First-principles data

Task: estimate the DFT-r2SCAN result for antifluorite Rb2Se (-1.2% biaxial strain in the (001) plane).
Answer: me* 0.33 m_e

Q: What does r2SCAN+U give for Fe3Ni2F10 [C2/m, #12]?
A: The net spin moment is 0.00 Bohr magnetons per atom.

Task: estimate the PET-OMat-S (machine-learned potential) result for Ti3Ge [Pm-3n, #223].
Answer: lowest zone-center optical phonon frequency (negative if imaginary) 125.1 cm^-1

Task: estimate the DFT-PBE result for Pb3AgAu [C2, #5].
Answer: theoretical bandgap 0.00 eV

Q: What does DFT-PBE give for Sn2Pd4ZrTm [P4/mmm, #123]?
A: The K0 is 124 GPa.

Q: What does DFT-r2SCAN give for Ir3Zr3Hf2S [P63/mcm, #193]?
A: The theoretical density is 12.51 g/cm^3, the energy above the lowest-energy combination of other phases is 73 meV per atom, the cohesive energy is 7.08 eV/atom and the density of states at the Fermi level is 0.55 per eV per atom.

Q: What does DFT-PBEsol give for B3 BeTe (remark: without LO-TO splitting)?
A: The top zone-centre optical mode is 477 cm^-1.
In experiments on BeTe (F-43m), the highest zone-centre phonon is 461 cm⁻¹ (film, Raman scattering).

Q: What does PET-OMat-S (machine-learned potential) give for cubic BAs [F-43m, #216]?
A: The cell volume per atom is 14.0 Å3/atom.
When BAs (F-43m) is measured, the volume is 13.63 Å³/atom (diffraction).

Q: What does DFT-r2SCAN give for ZrHfO2Se2 [R3, #146]?
A: The theoretical bandgap is 2.48 eV.

Task: estimate the DFT-PBEsol result for HfSiC2 [P3m1].
Answer: cell volume per atom 13.0 Å3/atom

Q: What does DFT-r2SCAN give for CuTiSnS4 [Imma]?
A: The theoretical density is 4.35 g/cm^3, the energy above the lowest-energy combination of other phases is 21 meV per atom, the cohesive energy is 4.27 eV/atom and the density of states at the Fermi level is 0.28 per eV per atom.

Task: estimate the DFT-r2SCAN result for CrRb4Se3 [Cc, #9].
Answer: net spin moment 0.00 Bohr magnetons per atom

Q: What does r2SCAN+rVV10 give for Nb2CsO4F3 [Fmm2, #42]?
A: The net spin moment is 0.00 Bohr magnetons per atom.

Task: estimate the DFT-HSE06 result for Ag3K2CsSb2 [R-3m, #166].
Answer: E_f -0.43 eV/atom

Q: What does WC give for w-BN [P63mc, #186] (+0.75% shear strain between [11-20] and [0001])?
A: The hole effective mass mh* harmonically averaged over directions is 0.706 m_e.

Task: estimate the PBE+D3(BJ) result for an ultrathin sheet of InBiSe3 [R3m, #160] (2 layers).
Answer: cleaving energy 0.40 J/m^2

Q: What does DFT-r2SCAN give for B5SeS4 [C2/m, #12]?
A: The r2SCAN electronic dielectric constant is 5.33.

Task: estimate the r2SCAN+rVV10 result for Ti2BaO5 [Pnma, #62].
Answer: net spin moment 0.00 Bohr magnetons per atom

Q: What does GW (G₀W₀@LDA) give for KF [Fm-3m, #225]?
A: The theoretical bandgap is 10.18 eV.
In the lab, it shows a band gap of 10.7 eV (rocksalt).

Q: What does DFT-r2SCAN give for Ag2Au3S5 [C2/m]?
A: The cell volume per atom is 21.7 Å3/atom.

Task: estimate the DFT-PBEsol result for an Au atom occupying a Ru lattice site (AuRu) (next to 3 Cu, 3 Mo and 6 Ru) in Cu2Ru3Mo [P-6m2, #187] (16.7% Au).
Answer: DOS within ~0.4 eV of EF 0.967 states/eV per atom

Task: estimate the DFT-r2SCAN result for BaLaNiO4 [I4mm] (remark: the magnetic order is undecided).
Answer: largest local moment 1.02 μ_B, μ0M 0.00 T, absolute value of the spin polarization at EF 0.0 % and FM stabilisation energy against the most favourable competing order -2 meV per magnetic atom

Q: What does TPSS give for InP (+2.4% uniaxial strain along [110])?
A: The cell volume per atom is 26.6 Å3/atom.
As measured, unstrained InP (F-43m) has a volume of 25.27 Å³/atom (diffraction).

Q: What does DFT-r2SCAN give for RuRbF6 [R-3, #148]?
A: The largest local moment is 1.63 μ_B, the μ0M is 0.00 T and the FM stabilisation energy against the most favourable competing order is -2 meV per magnetic atom.

Task: estimate the DFT-r2SCAN result for PbK9 [P63/m, #176].
Answer: E_f 0.00 eV/atom

Task: estimate the DFT-r2SCAN result for Heusler InTiCu2.
Answer: theoretical density 8.08 g/cm^3, cohesive energy 3.87 eV/atom and density of states at the Fermi level 0.45 per eV per atom

Task: estimate the r2SCAN+rVV10 result for Ac2SrTe3 [Immm, #71].
Answer: theoretical density 6.93 g/cm^3, energy above the lowest-energy combination of other phases 20 meV per atom, cohesive energy 4.69 eV/atom and density of states at the Fermi level 0.45 per eV per atom

Q: What does DFT-r2SCAN give for Be4MoTiC4 [P63/mmc, #194]?
A: The K0 is 255 GPa.

Q: What does DFT-r2SCAN give for thiospinel FeLu2S4?
A: The theoretical density is 5.63 g/cm^3, the energy above the lowest-energy combination of other phases is 49 meV per atom and the cohesive energy is 5.36 eV/atom.

Task: estimate the HSE06+D3 result for Au2LiKO4 [Pmmm, #47].
Answer: E_f -0.70 eV/atom

Task: estimate the GFN1-xTB (tight binding) result for NbSi6C7 [R3m, #160] (+2% biaxial strain in the (0001) plane, other dimensions held).
Answer: theoretical bandgap 0.00 eV

Q: What does DFT-r2SCAN give for NbCoLiSe4 [P3m1, #156]?
A: The E_f is -0.82 eV/atom.